First-principles data

AlB2-type VB₂ by r²SCAN → ρ(300 K) 8.0 uOhm cm; vs measured: resistivity 13 μΩ cm (295 K, handbook value)
La₂Zn₃ (P-3m1, trigonal), fixed Sr₂Zn₃ cell by r²SCAN → ρ(300 K) 76.3 uOhm cm
TaVN₂ (P-6, hexagonal) by PBEsol (remark: doubtful) → ρ(300 K) 40.6 uOhm cm
LaRuSi3 (I4mm) by r²SCAN → ρ(300 K) 27.0 uOhm cm